Computed values

compound; symmetry; theory; remark; result; observed
InP3O9 (indium metaphosphate); Cc; DFT-r2SCAN; -; "highest phonon frequency 1330 cm-1; highest longitudinal phonon frequency at gamma 1330 cm-1; mean phonon frequency 530 cm-1; Debye temperature of the mean phonon frequency 1018 K; widest phonon gap 161 cm-1; zero point energy 98.6 meV/atom"; -
Ba3SrPt2O9; P-3m1; DFT-r2SCAN; "has imaginary modes; may be too low, without LO-TO splitting"; highest phonon frequency 758 cm-1; -
Ba3Al2N4; C2/c; DFT-r2SCAN; -; "highest phonon frequency 715 cm-1; highest longitudinal phonon frequency at gamma 713 cm-1; mean phonon frequency 310 cm-1; Debye temperature of the mean phonon frequency 594 K; widest phonon gap 0 cm-1; zero point energy 57.6 meV/atom"; -
Ag2GeO3; P212121; DFT-r2SCAN; -; "highest phonon frequency 815 cm-1; highest longitudinal phonon frequency at gamma 815 cm-1; mean phonon frequency 298 cm-1; Debye temperature of the mean phonon frequency 572 K; widest phonon gap 158 cm-1; zero point energy 55.5 meV/atom"; -
B2 TiCo; Pm-3m; DFT-r2SCAN; -; "highest phonon frequency 340 cm-1; mean phonon frequency 209 cm-1; Debye temperature of the mean phonon frequency 400 K; widest phonon gap 0 cm-1; zero point energy 38.8 meV/atom; isochoric specific heat at 298 K 0.428 J/(g K)"; Debye temperature = 400 K (from elastic constants, quoted from Siethoff)
CsErP2O7; P21/c; DFT-r2SCAN; -; "highest phonon frequency 1233 cm-1; highest longitudinal phonon frequency at gamma 1233 cm-1; mean phonon frequency 457 cm-1; Debye temperature of the mean phonon frequency 876 K; widest phonon gap 158 cm-1; zero point energy 84.9 meV/atom"; -
CsPdAlF6; Pnma; DFT-r2SCAN; -; "highest phonon frequency 689 cm-1; highest longitudinal phonon frequency at gamma 685 cm-1; mean phonon frequency 278 cm-1; Debye temperature of the mean phonon frequency 534 K; widest phonon gap 7 cm-1; zero point energy 51.7 meV/atom"; -
dehydrated K-natrolite (K2Al2Si3O10); -; DFT-r2SCAN; -; "highest phonon frequency 1141 cm-1; highest longitudinal phonon frequency at gamma 1141 cm-1; mean phonon frequency 475 cm-1; Debye temperature of the mean phonon frequency 911 K; widest phonon gap 139 cm-1; zero point energy 88.3 meV/atom"; -